According to r2SCAN+rVV10, Cs2SnSb2 [Ibam] has a normalized first moment of the occupied Sb 5s projected density of states about the VBM of -8.40 eV, a Sb 5p orbital occupancy per atom of 4.0 and a normalized first moment of the occupied Sb 5p projected density of states about the VBM of -1.47 eV.
At the vdW-DF-C09 level, HgO (mercury(II) oxide) [P3221, trigonal] (biaxial ε∥ = +1.5%, (10-10) plane) shows a volume per atom of 15 A^3/atom. When unstrained HgO (Imm2) is measured, the volume is 16.13 Å³/atom (diffraction).
According to r2SCAN, TiSb [P213] has a Ti 3d orbital occupancy per atom of 3.1, an EF-referenced center of mass of the occupied Ti 3d partial DOS of -1.64 eV, a Sb 5s orbital occupancy per atom of 1.6, an EF-referenced center of mass of the occupied Sb 5s partial DOS of -9.96 eV, a Sb 5p orbital occupancy per atom of 3.6 and an EF-referenced center of mass of the occupied Sb 5p partial DOS of -3.62 eV.
At the r2SCAN level, Ba2Sc2O5 [Ima2] shows a calculated electronic band gap of 3.2 eV.
At the r2SCAN level, K2CuPu3O12 [C2/m] shows an energy above the ground-state hull of 76 meV atom⁻¹, a cohesive energy of 4.97 eV atom⁻¹, a ρ_calc of 6.05 g/cm^3 and a DFT+SOC formation energy of -2.309 eV atom⁻¹.
According to r2SCAN+U, CrAgF6 [P-1, triclinic] has a Curie point Tc of 143 K, a molecular-field ordering temperature of 238 K, a Weiss temperature of -210 K, a spin-wave bandwidth of 124 meV, a stiffness constant D in the magnon dispersion E = Dq² of 368 meV Å² and an exchange stiffness constant Aex of 1.4 pJ/m.
At the HSE06+SOC level, free holes in elpasolite YNaRb2F6 [Fm-3m, cubic] (remark: The holes are so heavy that they may hop rather than move in bands, which the calculation assumes) shows a thermoelectric power (TEP) at 900 K with doping of 1e+18 per cubic centimetre of 907 μV/K, a thermoelectric power (TEP) at 900 K with doping of 1e+19 per cubic centimetre of 708 μV/K, a thermoelectric power (TEP) at 900 K with doping of 1e+20 per cubic centimetre of 510 μV/K and a thermoelectric power (TEP) at 900 K with doping of 1e+21 per cubic centimetre of 311 μV/K.
According to PET-OMAD-S (machine-learned potential), Hg3S2Te [Imm2] has a Voigt–Reuss–Hill shear modulus of 13.48 GPa, a Hill Young's modulus EH of 37.12 GPa, a VRH Poisson's ratio of 0.377, a vL (polycrystal) of 2.959 km s⁻¹, a speed of sound (shear waves, polycrystal) of 1.314 km s⁻¹ and a ΘD (elastic) of 145.2 K.